cubic Cs2SiH6 (Fm-3m), uniaxial [001] strain of -2%
functional: MS2
volume: 16.8 Å³/atom

monoclinic BeP2 (beryllium diphosphide) (P21/c), T = 300 K
functional: r²SCAN
median mean free path of heat carriers: 470 nm
median heat-carrier speed: 4.6 km/s
τ_median of heat-conducting phonons: 93 ps

MgSb2O6(001) (P42/mnm) on top of SiO2(10-11) (P3221), fit 3
functional: r²SCAN+rVV10
shortest interatomic distance across the interface: 1.66 angstrom

hexagonal Al4SiC4, C-on-Al antisite defect, 2a site at (0, 0, 0)
functional: r²SCAN with HSE06 band edges
remark: further charges may be stable
N_unpaired (q = +1): 0.00
N_unpaired (q = 0): 1

orthorhombic NiCuAl (010) (Cmcm), 5.9 Å slab
functional: N12
remark: doubtful: it includes the strain energy of another functional's geometry
surface energy: 2.12 J m⁻²

orthorhombic Sr2Pb (Pnma)
functional: r²SCAN
volume: 39.1 Å³/atom
experiment: volume 38.47 Å³/atom (diffraction)

tetragonal Sc3Zn2In (110) (P4/mmm), 11.7 Å slab
functional: GGA-PBEsol
electronic density of states near the Fermi level (within about 0.2 eV): 0.978 states/eV per atom

Pt9Ga3B4 (P-62c), neutral B vacancy, site 2c at 1/3 2/3 0.25, B-rich
functional: r²SCAN
formation energy without structural relaxation: 0.83 eV
total magnetic moment change ΔM: 0.0 μ_B

monoclinic CsAlF4·2H2O (C2/c)
functional: r²SCAN
elastic tensor component C46: 5.5 GPa

RhIr2Zn (C2/m)
functional: r²SCAN
formation enthalpy: -0.14 eV/atom

trigonal CuAgNiSn2 (P3m1)
functional: GGA-PBEsol
electronic density of states near the Fermi level (within about 0.2 eV): 0.329 states/eV per atom

matlockite (lead chlorofluoride)
functional: r²SCAN
fluorine electric field gradient (Vzz): 0.26 ×10²¹ V/m²
EFG asymmetry parameter η at the F site: 0.00

tetragonal BaGa4 (101) (I4/mmm)
functional: r²SCAN+rVV10
work function φ: 2.53 eV

orthorhombic AuAlTe2 (Ibam), substitutional Pm on the Au site
functional: r²SCAN+rVV10 with HSE06 band edges
remark: further charges may be stable; 4f levels left out
E(2+/+) - E_VBM: 0.85 eV
E_CBM - E(2+/+): 0.55 eV

orthorhombic YNiGe (Imm2)
functional: r²SCAN
Ge 4p orbital occupancy per atom: 3.2
centre of gravity of the occupied Ge 4p states with respect to the Fermi energy: -2.90 eV

tetragonal KAgBr2 (P4/mmm), superlattice with a 1 + 1 repeat
functional: GGA-PBEsol
remark: doubtful
hole effective mass (harmonic mean over directions): 0.674 m0